We ran DFT-r2SCAN on MgRh₆P₄ [P-6m2] (no spin) and found that its density is 8.42 g/cm³, its cohesive energy is 5.16 eV/atom and its states at Fermi level is 0.398 per eV per atom.
We ran PET-OMat-S (machine-learned potential) on In₂BAsSb₂ [I-4m2] and found that its formation energy is 0.18 eV/atom.
When KLiI₂ [I-42d] is calculated with r2SCAN+rVV10, the net magnetic moment is 0.00 μB/atom.
In experiments on Li3Sb (Fm-3m), the volume is 17.64 Å³/atom (diffraction). We ran DFT-PBEsol on Li3Sb [Fm-3m] and found that its volume is 17.2 Å³/atom.
When LiInBr4 [I-4] is calculated with DFT-HSE06, the calculated band gap is 4.08 eV.
When NbTi₂C₃ [P-3m1] is calculated with DFT-PBEsol, the volume is 10.3 Å³/atom.
We ran r2SCAN+rVV10 on KGeAs [P6₃mc] and found that its calculated band gap is 0.66 eV.
Experimentally, TaS2 (P63/mmc) has a plasma energy of 2.98 eV (roughly, in the basal plane, from the integrated optical conductivity, on a single crystal). When 3R-tantalum disulfide [R3m] is calculated with r2SCAN+rVV10, from the Fermi surface, the mean plasma frequency is 2.30 eV.
When L12 VPd₃ is calculated with DFT-r2SCAN, the density is 10.53 g/cm³, the energy above competing phases is -15 meV/atom, the cohesive energy is 4.52 eV/atom and the states at Fermi level is 0.94 per eV per atom.
We ran PBE+D3(BJ) on a free-standing 2D crystal of epsilon-gallium telluride (1 layer) and found that its cleavage energy is 0.31 J/m2.
When cubic cadmium sulfide [F-43m] (+1.5% uniaxial strain along [111]) is calculated with revPBE+D3, the lowest optical phonon at the zone centre (negative if imaginary) is 243.9 cm⁻¹.
When HZO [P2₁2₁2] is calculated with DFT-r2SCAN, the formation energy is -3.74 eV/atom.
When Na₂BaZn [P4mm] is calculated with DFT-PBEsol, the logarithmic mean energy of the phonons that couple is 6.9 meV and the product of λ and the phonons' mean square energy is 17 meV².
When L12 scandium trialuminide (at 10 GPa) is calculated with PET-MAD-S 1.6 (machine-learned potential), the lowest optical phonon at the zone centre (negative if imaginary) is 251.3 cm⁻¹.
Measurements on MgF2 (P42/mnm) find a formation enthalpy of -1124 kJ/mol, or -3.883 eV/atom (298 K, fluorine bomb calorimetry). When fluorite-type magnesium fluoride is calculated with DFT-HSE06, the formation energy is -3.52 eV/atom.
Experiment gives AgCuS (room-temperature orthorhombic (beta), Cmc21) a band gap of 0.9 eV (optical diffuse reflectance). We ran DFT-HSE06 on silver copper sulfide [Cmcm] and found that its calculated band gap is 1.11 eV.